Calculations on PdNi<sub>5</sub> (C2/m) with PBEsol yield a volume of 11.2 Å3/atom. With PBEsol, we obtain for Ni3Sn (I4/mmm) (-2% biaxial strain in the (110) plane) a volume of 12.2 Å3/atom. Experiment gives unstrained Ni3Sn (Fm-3m) a volume of 13.37 Å³/atom (diffraction). With r2SCAN, we obtain for full-Heusler LiRh<sub>2</sub>Si a volume of 11.8 Å3/atom. With r2SCAN, we obtain for TaRu2 (Pnma) a volume of 15.0 Å3/atom. Calculations on ordered In<sub>0.5</sub>Ga<sub>0.5</sub>P (Cmmm) (1 + 1 superlattice) with GFN1-xTB (tight binding) yield a volume of 25.4 Å3/atom. Calculations on LaZrO<sub>2</sub> (R-3m) with SevenNet-l3i5 (machine-learned potential) yield a volume of 15.0 Å3/atom. Calculations on Al<sub>4</sub>PAs<sub>2</sub>Sb (I-42m) with HSE06 yield a volume of 23.7 Å3/atom. With r2SCAN, we obtain for Cu<sub>4</sub>WO<sub>5</sub> (I4) a volume of 13.0 Å3/atom. Calculations on TiTaCu<sub>5</sub>Pt (Pmm2) with PBEsol yield a volume of 13.4 Å3/atom. With HISS, we obtain for LaYRu2Ge2Si4 (Amm2) a volume of 17.7 Å3/atom. With r²SCAN+rVV10, we obtain for Cr<sub>3</sub>Ir (Pm-3n) a volume of 12.1 Å3/atom. Experiment gives it a volume of 12.71 Å³/atom (diffraction). Calculations on Os<sub>2</sub>B (P6<sub>3</sub>/mmc) with PBEsol yield a volume of 11.5 Å3/atom. With r2SCAN, we obtain for RbKSi<sub>2</sub>O<sub>5</sub> (P2<sub>1</sub>/c) a volume of 16.2 Å3/atom. With r2SCAN, we obtain for LaCuS<sub>2</sub> (Pmma) a volume of 24.8 Å3/atom. In the lab, LaCuS2 (P21/c) shows a volume of 20.70 Å³/atom (diffraction). Calculations on Zr<sub>4</sub>MoN<sub>4</sub> (I4/m) (-1.5% biaxial strain in the (001) plane) with r2SCAN yield a volume of 12.4 Å3/atom. With r²SCAN+rVV10, we obtain for Cs<sub>2</sub>CdHfS<sub>4</sub> (Fddd) a volume of 33.4 Å3/atom. With r²SCAN+rVV10, we obtain for K<sub>2</sub>Np<sub>2</sub>PuSe<sub>6</sub> (C2/m) a volume of 32.0 Å3/atom. With r2SCAN, we obtain for Ba3SrGa3 (P63/mmc) a volume of 34.7 Å3/atom. Calculations on Ba<sub>4</sub>AuO (I4<sub>1</sub>/a) with r2SCAN yield a volume of 40.2 Å3/atom. With r2SCAN, we obtain for Rb<sub>2</sub>NpO<sub>2</sub>F<sub>4</sub> (C2/m) a volume of 17.9 Å3/atom. With HSE06+D3(BJ), we obtain for Ge<sub>4</sub>SF<sub>6</sub> (R3) (at 6 GPa) (remark: doubtful: it relaxed to a cell whose proportions differ from the given one's by over 8%) a volume of 14.7 Å3/atom. Calculations on ZnGa<sub>2</sub>SnAs<sub>4</sub> (I-42m) with r2SCAN yield a volume of 24.0 Å3/atom. With r2SCAN, we obtain for Ru<sub>5</sub>Ni<sub>2</sub>Ge<sub>4</sub> (P3m1) a volume of 13.9 Å3/atom. With LDA, we obtain for TaRu3Ga2 (P4/mmm) a volume of 13.9 Å3/atom. Calculations on Ca<sub>2</sub>CoPdZn (Imm2) with PBEsol yield a volume of 19.4 Å3/atom. Calculations on zinc-blende magnesium telluride with PBEsol yield a volume of 33.4 Å3/atom. When MgTe (P63mc) is measured, the volume is 33.00 Å³/atom (diffraction). Calculations on Bi2GeS4 (R-3m) with r²SCAN+rVV10 yield a volume of 24.3 Å3/atom. With PBEsol, we obtain for AgPN<sub>2</sub> (I-42d) (at 8 GPa) a volume of 10.5 Å3/atom. With r²SCAN+rVV10, we obtain for Ta<sub>3</sub>Cu (P4/mmm) a volume of 16.3 Å3/atom. With LAK, we obtain for CsRbHgTe (F-43m) a volume of 44.6 Å3/atom. Calculations on Pt<sub>5</sub>AgSi (P4/mmm) with HSE06 yield a volume of 15.6 Å3/atom. Calculations on Li4Pm3TmTe8 (R-3m) with r²SCAN+rVV10 yield a volume of 29.2 Å3/atom.